Computed values

[r2SCAN+rVV10] AgBa₃Cu (C2/m): shear modulus = 8.0 GPa, Young's modulus = 20.1 GPa, Poisson ratio = 0.26, density = 4.73 g/cm³, hydrostatic bulk modulus = 13.3 GPa, universal anisotropy index = 0.51
[DFT-r2SCAN] ordered AgCd₀.₇₅Zn₀.₂₅ (P4/mmm): shear modulus = 21 GPa, Young's modulus = 58 GPa
[r2SCAN+rVV10] Sr2MgHgP2F2 (P-4m2): shear modulus = 35 GPa, Young's modulus = 87 GPa
[r2SCAN+U] mullite-type Bi₂Fe₄O₉: shear modulus = 45.3 GPa, Young's modulus = 116 GPa, Poisson ratio = 0.28, density = 6.36 g/cm³, hydrostatic bulk modulus = 87.0 GPa, universal anisotropy index = 0.52 [measured: density = 6.51 g/cm³ (orthorhombic, ceramic), bulk modulus = 74 GPa (X-ray diffraction in a diamond anvil cell)]
[DFT-r2SCAN] Al₃Mn (I4/mmm): shear modulus = 64.9 GPa, Young's modulus = 158 GPa, Poisson ratio = 0.22, density = 3.85 g/cm³, hydrostatic bulk modulus = 92.3 GPa, universal anisotropy index = 0.53 [measured: Al3Mn (phase not stated): density = 3.896 g/cm³ (X-ray)]
[DFT-r2SCAN] O₆PdSnSr₂ (P2₁/c): shear modulus = 72.2 GPa, Young's modulus = 188 GPa, Poisson ratio = 0.30, density = 6.46 g/cm³, hydrostatic bulk modulus = 159 GPa, universal anisotropy index = 0.11
[DFT-r2SCAN] Ba₃CuZn₃ (C2/m): shear modulus = 6 GPa, Young's modulus = 16 GPa
[DFT-r2SCAN] CeNi₂Si₃ (I4/mmm): shear modulus = 85 GPa, Young's modulus = 214 GPa
[DFT-r2SCAN] Pd4AgAu (Cmmm): shear modulus = 45.6 GPa, Young's modulus = 125 GPa, Poisson ratio = 0.37, density = 12.9 g/cm³, hydrostatic bulk modulus = 163 GPa, universal anisotropy index = 1.7
[DFT-PBEsol] Mg6In2N (P4/mmm): shear modulus = 33 GPa, Young's modulus = 82 GPa
[r2SCAN+rVV10] cubic perovskite Br₃CaCs (Pm-3m): shear modulus = 14 GPa, Young's modulus = 35 GPa
[DFT-r2SCAN] FeSiZr (P4/nmm): shear modulus = 85.2 GPa, Young's modulus = 214 GPa, Poisson ratio = 0.26, density = 6.20 g/cm³, hydrostatic bulk modulus = 147 GPa, universal anisotropy index = 1.2
[DFT-r2SCAN] Zr3Ni3As4 (I-43d): shear modulus = 75.1 GPa, Young's modulus = 193 GPa, Poisson ratio = 0.28, density = 7.74 g/cm³, hydrostatic bulk modulus = 150 GPa, universal anisotropy index = 0.03
[DFT-r2SCAN] Mg5RhPd4 (P4/mmm): shear modulus = 42.3 GPa, Young's modulus = 112 GPa, Poisson ratio = 0.33, density = 6.98 g/cm³, hydrostatic bulk modulus = 109 GPa, universal anisotropy index = 2.6
[r2SCAN+rVV10] CsCl-type SrTe (Pm-3m): shear modulus = 16.4 GPa, Young's modulus = 43.2 GPa, Poisson ratio = 0.32, density = 5.37 g/cm³, hydrostatic bulk modulus = 40.2 GPa, universal anisotropy index = 9.5 [measured: SrTe (Fm-3m): bulk modulus = 40 GPa (powder, high-pressure X-ray diffraction); SrTe (rock-salt, Fm-3m): density = 4.83 g/cm³]
[DFT-r2SCAN] La₆N₅O (C2/m): shear modulus = 70.3 GPa, Young's modulus = 179 GPa, Poisson ratio = 0.27, density = 6.93 g/cm³, hydrostatic bulk modulus = 132 GPa, universal anisotropy index = 0.00